crystal	space group	system	theory	remark	result	experiment
Rb₂CdNp₂Se₆ (rubidium cadmium neptunium selenide)	C2/m, monoclinic	-	r2SCAN+rVV10	-	E_form -1.41 eV/atom	-
C6H4N8O3	C2/c	-	r2SCAN+rVV10 shifted to the HSE06 gap	-	direct absorption edge (α = 1 μm⁻¹) 3.72 eV; computed E_onset − Eg 0.15 eV; direct absorption edge (α = 10 μm⁻¹) 3.74 eV; linear absorption coefficient (direct transitions, 589 nm) 0.00 per μm; ideal solar cell efficiency for a 0.5 μm thick absorber with direct absorption only 0.5 %	-
Fe₃Ge (iron germanide)	Immm, orthorhombic	-	r²SCAN	-	density 8.11 g/cm^3; formation energy with respect to competing phases 36 meV/atom; cohesive energy 4.51 eV/atom; DOS at EF 0.49 per eV per atom	-
ScSbO4	I41/a	(110) surface	band alignment in G0W0 (on r2SCAN's bands)	-	surface G₀W₀ ionisation potential (IP) 9.29 eV; E_vac − E_CBM (G0W0, most stable face) 4.59 eV	-
InTi₄N₃ (indium titanium nitride)	P6₃/mmc, hexagonal	-	r²SCAN	-	density 6.12 g/cm^3; formation energy with respect to competing phases -14 meV/atom; cohesive energy 6.03 eV/atom; DOS at EF 0.23 per eV per atom	-
Mn₂WO₅ (manganese tungsten oxide)	P1, triclinic	-	r2SCAN+U	-	total magnetic moment per atom 0.00 μ_B/atom	-
MgBe₂P₂ (magnesium beryllium phosphide)	P-3m1, trigonal	at 300 K	r²SCAN	-	cubic anharmonic force as a percentage of the harmonic force at classical thermal displacements 20; four-phonon percentage of the total scattering rate of heat-carrying phonons 11; tunnelling contribution as a percentage of thermal conductivity 1	-
BiIn₂SbSe₄	P2/m, monoclinic	+1.6% biaxial strain in the (001) plane	PET-OMAD-S (machine-learned potential)	-	E_strain 1.441 meV/atom; average in-plane normal stress (+ tensile, − compressive) 0.557 GPa	-
ZrTiMoO₆ (zirconium titanium molybdenum oxide)	Pc, monoclinic	-	r2SCAN+U	-	mean Bader charge on zirconium atoms 2.71 e; mean Bader charge on titanium atoms 2.42 e; mean Bader charge on molybdenum atoms 2.41 e; mean Bader charge on oxygen atoms -1.26 e	-
intermetallic Hf₂Pd₃Au₃	R32, rhombohedral	-	r²SCAN	-	average interband ε₂ between 800 and 2500 nm 7.0	-
RuF₂Cl₂	Cmmm, orthorhombic	-	r2SCAN+rVV10	not the ground state; doubtful	direction-averaged hole mass mh (harmonic mean) 1.544 m0	-
WTi₃CN₃	P4/mmm, tetragonal	-	HSE06	-	computed E_gap 0.00 eV	-
amorphous Ti38Ge33Ta29 oxide	-	-	r2SCAN+rVV10	a learned potential made the glass	harmonic phonon specific heat at 100 K 0.183 kJ/(kg K); harmonic phonon specific heat at 150 K 0.272 kJ/(kg K); harmonic phonon specific heat at 200 K 0.342 kJ/(kg K); harmonic phonon specific heat at 250 K 0.396 kJ/(kg K); harmonic phonon specific heat at 300 K 0.437 kJ/(kg K); harmonic phonon specific heat at 400 K 0.493 kJ/(kg K)	-
C22H18CuN2O18Yb2	P-1	-	r2SCAN+rVV10 shifted to the HSE06 gap	-	n∞ 1.65; ε∞ 2.71; refractive index at 589 nm 1.67; birefringence in the long-wavelength limit 0.211; Δn(589 nm) 0.245; constringence 32	-
ordered Cd₀.₅Zn₀.₅Se₀.₅S₀.₅	P3m1, trigonal	holes in the valence band	r2SCAN with spin–orbit coupling	The undoped crystal's own electrons and holes change the coefficient by 10 μV/K or more up to 10¹⁸ per cm³ at 900 K, and the second set's often at heavier doping and lower temperature too. Those values hang on the gap, and on giving electrons and holes the same relaxation time. r2SCAN usually makes a gap too narrow. HSE06 gives these bands a gap of 1.53 eV	Seebeck coefficient α for a doping density of 1e+18/cm³ at 900 K 639 μV/K; Seebeck coefficient α for a doping density of 1e+19/cm³ at 900 K 460 μV/K; Seebeck coefficient α for a doping density of 1e+20/cm³ at 900 K 273 μV/K; Seebeck coefficient α for a doping density of 1e+21/cm³ at 900 K 127 μV/K	-
intermetallic CrRh₅Pt₆	Immm, orthorhombic	-	r²SCAN	-	plasma frequency 5.73 eV; r.m.s. Fermi speed 3.84 ×10⁵ m/s; ρ0 × λ 6.52 ×10⁻¹⁶ Ω m²; lowest Drude plasma frequency 5.57 eV; maximum Drude plasma frequency 5.84 eV; best-axis ρλ 6.29 ×10⁻¹⁶ Ω m²	-
rhombohedral dibismuth tritelluride	-	-	HSE06	-	E_form -0.26 eV/atom	formation enthalpy = -77.4 kJ/mol (298 K)
BiSn₂Te₄ (bismuth tin telluride)	R-3m, rhombohedral	-	r2SCAN+rVV10	-	total magnetic moment per atom 0.00 μ_B/atom	-
Cd₄AsSe₂I	I-42m, tetragonal	-	HSE06	-	cell length a 6.298 Å; unit-cell edge length c 12.64 Å; density 5.360 g/cm^3; ⟨dNN⟩ 2.654 Å; minimum interatomic distance 2.566 Å	-
AlNbO₄ (aluminum orthoniobate)	Pnc2, orthorhombic	-	SevenNet-l3i5 (machine-learned potential)	-	compression modulus 184 GPa	-
intermetallic CoInSn	Fddd, orthorhombic	Sn-119 Mossbauer data	r²SCAN	-	Sn isomer shift relative to CaSnO₃ or SnO₂ 2.05 mm/s; QS(Sn) 1.08 mm/s; Vzz(Sn) -13.0 ×10²¹ V/m²; Sn quadrupolar asymmetry parameter ηQ 0.03	-
TaIrGe (tantalum iridium germanide)	Pnma, orthorhombic	(100) surface plane	r²SCAN	-	WF 4.38 eV	-
Cr3N2	C2/m	-	r²SCAN	-	plasma frequency 1.89 eV; r.m.s. Fermi speed 1.81 ×10⁵ m/s; ρ0 × λ 28.6 ×10⁻¹⁶ Ω m²; lowest Drude plasma frequency 0.90 eV; maximum Drude plasma frequency 2.80 eV; best-axis ρλ 13.3 ×10⁻¹⁶ Ω m²	-
NiTa2O6	Cmmm	-	PBEsol+U	not the ground state; doubtful: it includes the strain energy of another functional's geometry	energy relative to the P42/mnm ordering 49.59 meV/atom	-
Zr₇Te (zirconium telluride)	Fm-3m, cubic	-	r²SCAN	-	Zr 4d PDOS at EF (states/eV/Zr atom) 0.94; Te 5s PDOS at EF (states/eV/Te atom) 0.023; Te 5p PDOS at EF (states/eV/Te atom) 0.053	-
intermetallic CaMg₂Au₄	Immm, orthorhombic	-	r²SCAN	-	density of states at the Fermi energy including spin-orbit interaction 0.30 per eV per atom	-
P63/mmc MoTe2(0001) on Fm-3m Rb2PbCl6(111)	-	-	r2SCAN+rVV10	-	work per unit area to separate the interface into two free surfaces 0.288 J m-2; d_min (film–substrate) 3.77 Å; interface dipole potential -0.935 eV	-
Pd₈Sb₃ (palladium antimonide)	R-3c, rhombohedral	-	r²SCAN	metallic, and in good metals electrons carry most of the heat	Pugh ratio (K/G) 4.17; longitudinal speed of sound 4.20 km s⁻¹; transverse speed of sound 1.79 km s⁻¹; mean sound speed 2.02 km s⁻¹; θD 235 K; lower limit of lattice thermal conductivity 0.66 W/(m K)	-
intermetallic LuMn₂	Cmcm, orthorhombic	-	r²SCAN	-	total magnetic moment per atom 0.01 μ_B/atom	-
Bi₂S₃ (bismuth sulphide)	R-3m, rhombohedral	-	r2SCAN+rVV10	-	modulus of rigidity 21.4 GPa; Young's modulus (Y) 53.4 GPa; Poisson's ratio (μ) 0.25; density 6.52 g/cm^3; bulk modulus B 30.8 GPa; universal anisotropy index A^U 1.8	Bi2S3 (Pnma): Young's modulus = 41.5 GPa, bulk modulus = 36.6 GPa (pressure-volume equation of state); Bi2S3 (bismuthinite, Pnma): density = 6.78 g/cm³ (natural mineral)
Ba₃Al₂P₄ (barium aluminum phosphide)	C2/c, monoclinic	holes in the valence band	r2SCAN with spin–orbit coupling	-	Seebeck coefficient α for a doping density of 1e+18/cm³ at 600 K 618 μV/K; Seebeck coefficient α for a doping density of 1e+19/cm³ at 600 K 421 μV/K; Seebeck coefficient α for a doping density of 1e+20/cm³ at 600 K 235 μV/K; Seebeck coefficient α for a doping density of 1e+21/cm³ at 600 K 95 μV/K	-
pseudobrookite-type TiSc₂O₅	-	-	r²SCAN	-	position of the strongest infrared absorption band 405 cm-1; highest infrared intensity among the vibrational modes 2391 km/mol; total IR intensity 10974 km/mol; ωLO,max 861 cm-1	-